| compound | space group | system | experiment | functional | remark | result |
|---|---|---|---|---|---|---|
| tetragonal Ag5FCl4 | No. 139 | -1.2% biaxial strain in the (001) plane | - | GGA-PBEsol | - | energy difference ΔE with respect to the unstrained lattice 1.325 meV per atom; mean biaxial stress (tension positive) -0.774 GPa |
| PbFCl-type PrOCl | No. 129 | at 600 K | - | r²SCAN | - | phononic part of the thermal conductivity 2.9 W/m·K; isotopically pure lattice thermal conductivity 2.9 W/m·K; lattice contribution to the thermal conductivity with 100 nm grains 2.5 W/m·K; lattice contribution to the thermal diffusivity 1.4 mm²/s; C_V/V 2.09 MJ/(m³ K); anharmonic phonon line width in % of frequency (heat-capacity-weighted average) 4.6 |
| orthorhombic In2AuSr2 | No. 38 | - | - | r²SCAN | - | λ at the reflectance dip 500 nm; R at the reflectance dip 40 % |
| tetragonal Sr3GeO5 | No. 130 | Li(Sr) defect, site 8f at 0.06 0.94 0.25 | - | r²SCAN with HSE06 band edges | further charges may be stable | trap level E_t − E_v (0/-1) 1.32 eV; trap depth E_c − E_t (0/-1) 3.31 eV |
| monoclinic GeWO4 | No. 15 | - | - | r²SCAN+U | - | enthalpy of formation -1.72 eV/atom |
| rhombohedral Al2Pt4MnMg | No. 166 | - | - | r²SCAN + spin-orbit coupling | - | magnetocrystalline anisotropy constant 3.34 MJ/m³; MAE 2.5 meV per magnetic atom; anisotropy field 19 T; magnetic hardness parameter √(K/(μ₀M_s²)) 4.62; theoretical maximum energy product 39 kJ/m³; magnetization due to electron spin 0.44 T |
| ThSi2-type GdSi2 | - | - | - | r²SCAN | - | plasma frequency ω_p 4.61 eV; Fermi-surface rms average of v_F 5.87 ×10⁵ m/s; ρ_0 × λ 14.4 ×10⁻¹⁶ Ω m²; min. plasma freq. 4.32 eV; maximum Drude plasma frequency 5.14 eV; ρ × λ (best axis) 11.8 ×10⁻¹⁶ Ω m² |
| Ca3Mn2N4 | Pnna | - | - | r²SCAN | - | energy above the hull (EAH) 19 meV per atom; E_coh 4.48 eV/atom; density 3.87 g/cm3 |
| tetragonal ZnGdSbO | No. 129 | - | - | r²SCAN | - | Gd-site V_zz 18.6 ×10²¹ V/m²; quadrupole asymmetry parameter for gadolinium 0.00; Gd NQCC (absolute value) 570 MHz; highest NQR transition frequency for Gd 285 MHz; Zn-site V_zz -0.85 ×10²¹ V/m²; quadrupole asymmetry parameter for zinc 0.00 |
| rhombohedral BiYSr2O6 | No. 148 | - | - | r²SCAN | - | density 6.32 g/cm3 |
| (101)-oriented orthorhombic InAu3Ca3 surface | No. 62 | terminated by Ca over Ca and Au2In | - | r²SCAN | - | WF 2.79 eV |
| monoclinic Nb2K3AsSe11 | No. 9 | - | - | MS2 | - | lattice constant a 14.981 Å; b-axis lattice constant 13.202 Å; c 9.973 Å; β 99.53 deg |
| (331)-oriented cubic BiHgLi2 surface | No. 225 | - | - | r²SCAN+rVV10 | - | surface energy σ 0.59 J m⁻² |
| tetragonal NiPd4 | No. 139 | -1% uniaxial strain along [110] | - | GGA-PBEsol | - | electronic density of states near the Fermi level (within about 0.2 eV) 1.620 states/eV per atom; spin polarization around the Fermi energy -42.54 %; maximum site-projected spin moment 0.921 μB; energy difference ΔE with respect to the unstrained lattice 0.547 meV per atom; uniaxial stress σ (positive in tension) -1.269 GPa |
| In2AlGaB2As6 | P1 | on the lattice of In2AlGaB2P6 | - | optB88-vdW | - | calculated minimum direct band gap 0.459 eV |
| (100)-oriented tetragonal Ni6YSi6 surface | No. 117 | terminated by half a layer of Y over Ni | - | r²SCAN | - | mean surface excess energy per unit area 1.78 J m⁻²; mean tensile surface stress averaged over in-plane directions 2.1 N/m |
| orthorhombic AuYBaTeSe2 | No. 63 | - | - | r²SCAN+rVV10 | - | occupied Te 5s band center relative to the valence band maximum -11.33 eV; tellurium 5p occupation number per atom 4.8; occupied Te 5p band center relative to the valence band maximum -2.76 eV; selenium 4p occupation number per atom 4.9; occupied Se 4p band center relative to the valence band maximum -2.77 eV |
| Cd3GeO5 | P4/nmm | - | - | r²SCAN | - | energy above the hull (EAH) 22 meV per atom; E_coh 3.84 eV/atom; density 6.63 g/cm3 |
| LaRh3 | R-3m | - | - | r²SCAN | - | temperature coefficient of resistivity at room temperature 0.34 % per K; 77 K resistivity 20 micro-ohm cm; 8 nm wire resistivity at room temperature along the best of three axes 100 micro-ohm cm; current-weighted carrier mean free path ℓ (300 K) 1.5 nm; Drude relaxation time at room temperature 3.8 fs; electron thermal conductivity k_e at room temperature (WF law) 8.0 W/m·K |
| amorphous 35TiO2–65TeO2 (mol%) | - | - | - | r²SCAN+rVV10 | a learned potential made the glass | Cahill–Pohl κ_min at room temperature 0.70 W/m·K; Cahill-Pohl minimum thermal conductivity at high temperature 0.74 W/m·K; longitudinal sound speed c_L 3.71 km s⁻¹; transverse sound speed c_T 2.14 km s⁻¹ |
| CuTa2O6 | Pmmm | - | - | r²SCAN | - | effective DOS N_v (T = 300 K) 6.4e+19 per cm³; ΔE to next VB (same spin) 0.03 eV; E_VBM − E_VBM(opposite spin) 0.14 eV |
| Sr2GeSe4 | Ama2 | - | volume = 28.70 Å³/atom (diffraction) | r²SCAN | - | V/N 29.4 Å^3/atom |
| tetragonal EuSrCl4 | No. 123 | - | - | r²SCAN+rVV10 | - | Eu local moment 6.90 μB |
| tetragonal Pt2RuHf | No. 123 | - | - | r²SCAN | - | absorptive part ε_2 of the interband dielectric function averaged from 800 to 2500 nm 35 |